DFT results

Task: estimate the r2SCAN result for Sc₆CN₂ in C2/m, No. 12.
Answer: density 3.47 g cm⁻³, formation energy with respect to competing phases 22 meV atom⁻¹, crystal binding energy relative to isolated atoms 5.75 eV atom⁻¹ and total density of states (TDOS) at EF 0.54 per eV per atom

Task: estimate the r2SCAN result for HfTi₂CuN in P4/mmm, No. 123 (remark: metallic, and in good metals electrons carry most of the heat).
Answer: bulk-to-shear modulus ratio 1.88, longitudinal speed of sound 6.05 km/s, shear-wave speed cs 3.38 km/s, average sound velocity 3.76 km/s, ΘD 460 K and glass limit of κ_lat 1.2 W m-1 K-1

Task: estimate the r2SCAN result for ZnTiN₂ (zinc titanium nitride) in P3m1, No. 156.
Answer: main Raman peak position 64 cm⁻¹, strongest Raman peak area as % of total spectral area 62, differential Raman cross section per unit volume of the strongest line 6900 ×10⁻⁹ per cm per sr, total Raman efficiency S_tot 11000 ×10⁻⁹ per cm per sr and average electronic contribution to the dielectric constant 10.74

Q: What does r2SCAN give for V₃Cr in Immm, No. 71?
A: The cell volume per atom is 12.7 A^3/atom.

Q: What does r²SCAN+rVV10 give for NaBi in P4/mmm, No. 123?
A: The incompressibility is 34 GPa.

Task: estimate the r2SCAN result for TaNiAs2 in Pnma.
Answer: optical dielectric constant (real part, 633 nm) 4.0 and imaginary permittivity ε″ at 633 nm 18

Q: What does r2SCAN give for MnScGaS₄ in Pnma, No. 62 (at 600 kelvin)?
A: The phononic part of the thermal conductivity for heat flow along the crystallographic a axis is 1.3 W m-1 K-1, the b-axis lattice thermal conductivity is 1.8 W m-1 K-1 and the κL along c is 1.9 W m-1 K-1.

Q: What does r2SCAN give for orthorhombic potassium calcium fluoride in Pnma, No. 62?
A: The phonon contribution to the Helmholtz free energy (T = 50 K) is 38 meV atom⁻¹, the phonon contribution to the Helmholtz free energy (T = 100 K) is 35 meV atom⁻¹, the phonon contribution to the Helmholtz free energy (T = 200 K) is 18 meV atom⁻¹, the phonon contribution to the Helmholtz free energy (T = 298 K) is -8 meV atom⁻¹, the phonon contribution to the Helmholtz free energy (T = 600 K) is -131 meV atom⁻¹ and the phonon contribution to the Helmholtz free energy (T = 1000 K) is -353 meV atom⁻¹.

Q: What does B3LYP, of the electrons alone, at long wavelengths give for Si₂Se in Cmcm, No. 63?
A: The optical birefringence is 0.916 and the refr. index is 2.140.

Q: What does r²SCAN with spin–orbit coupling give for valence-band holes in MgZr₂O₅ in Cmcm, No. 63?
A: The highest power factor normalised by the relaxation time at room temperature is 19 ×10¹⁰ W/(m K² s), the highest power factor normalised by the relaxation time at 600 K is 37 ×10¹⁰ W/(m K² s) and the highest power factor normalised by the relaxation time at 900 K is 44 ×10¹⁰ W/(m K² s).

Task: estimate the r2SCAN result for Na2HfReO6 in I4/m.
Answer: calculated energy gap 0.00 eV

Task: estimate the r2SCAN result for Al₅AsSb₄ in R3m, No. 160 (P = 2 GPa).
Answer: cell volume per atom 27.3 A^3/atom

Task: estimate the r2SCAN result for BaSr3Ca4 in Immm.
Answer: resistivity × MFP, worst axis 148 ×10⁻¹⁶ Ω m²

Q: What does r²SCAN with spin–orbit coupling give for valence-band holes in SrMgH₄ in Cmc2₁, No. 36?
A: The Seebeck coefficient (1e+18 cm⁻³ doping, 600 K) is 582 μV K⁻¹, the Seebeck coefficient (1e+19 cm⁻³ doping, 600 K) is 386 μV K⁻¹, the Seebeck coefficient (1e+20 cm⁻³ doping, 600 K) is 204 μV K⁻¹ and the Seebeck coefficient (1e+21 cm⁻³ doping, 600 K) is 94 μV K⁻¹.

Q: What does r²SCAN+rVV10 give for CsTa₃Te₃ in P6₃/m, No. 176?
A: The maximum local moment m_max is 0.38 μ_B, the volume magnetization μ0M is 0.00 T, the magnitude of the spin polarisation of the Fermi-level density of states is 0.00 % and the magnetic energy difference ΔE = E_other − EFM (lowest-energy other order) is -26 meV per magnetic atom.

As measured, RhGa (Pm-3m) has a volume of 13.55 Å³/atom (diffraction).
Q: What does MACE-MPA-0 (a learned potential that was trained on PBE), at its own relaxed structure and not DFT's give for B2 RhGa in Pm3̄m, No. 221?
A: The cell volume per atom is 14.0 A^3/atom.

Q: What does PET-OMat-S (machine-learned potential) give for WNi₃Pt in Cm, No. 8?
A: The Voigt–Reuss–Hill shear modulus is 92.41 GPa, the Young's modulus E in the Hill approximation is 245.1 GPa, the ω_max(Γ) of the simulation cell is 238.4 cm⁻¹, the mixing enthalpy with respect to I4/m WNi₄ and I4/m WPt₄ is -30.94 meV atom⁻¹, the νH is 0.326 and the isotropic aggregate VP is 4.969 km/s.

Task: estimate the r2SCAN result for In₃Ga₁₁ in Immm, No. 71.
Answer: bare intraband plasma frequency ħω_p 7.05 eV, minimum unscreened plasma energy over polarizations 5.95 eV, lowest plasmon excitation energy 12.90 eV, localized surface plasmon resonance quality factor −ε1/ε2 at 633 nm 1.8, solar absorptance at zero transmittance 12 % and light transmittance τv of a 10 nm layer 9 %

Q: What does the study of adsorption in HSE06 (starting from r²SCAN's structures) give for a (010)-oriented NbTe₅ surface in Cmcm, No. 63?
A: The E_ads(H) from HSE06 is 0.78 eV.

Q: What does r2SCAN give for substitutional Sb on the Bi site (Sb_Bi) in BiTlF₆ in R3̄, No. 148 (substituted fraction x = 1/4)?
A: The lattice parameter a is 5.413 angstrom, the c-axis lattice parameter is 16.03 angstrom, the average nearest-neighbor distance at the 6-coordinate dopant site is 2.168 angstrom and the relative change in mean atomic volume is -0.326 %.

Task: estimate the r2SCAN result for Na₄Np₃ZrS₈ in R3̄m, No. 166.
Answer: n(Np 6d) per atom summed over filled states 2.0, n(Np 5f) per atom summed over filled states 4.2, neptunium 5f band centre (filled states only, Fermi level at zero) -1.33 eV, n(Zr 4d) per atom summed over filled states 2.7, n(S 3p) per atom summed over filled states 4.8 and sulfur 3p band centre (filled states only, Fermi level at zero) -4.14 eV

Task: estimate the r2SCAN result for beta-NaCaAlF₆.
Answer: bulk-to-shear modulus ratio 2.50, longitudinal speed of sound 5.86 km/s, shear-wave speed cs 2.99 km/s, average sound velocity 3.35 km/s, ΘD 425 K and glass limit of κ_lat 1.2 W m-1 K-1

Q: What does r²SCAN+rVV10 give for a cubic LaPd₃(100)/tetragonal NbP(001) junction?
A: The shortest interatomic distance across the interface is 2.53 angstrom.

Experiment gives CuNb3O8 (P21/c) a volume of 11.67 Å³/atom (diffraction).
Task: estimate the SCAN result for CuNb₃O₈ in P2₁/c, No. 14.
Answer: cell volume per atom 11.5 A^3/atom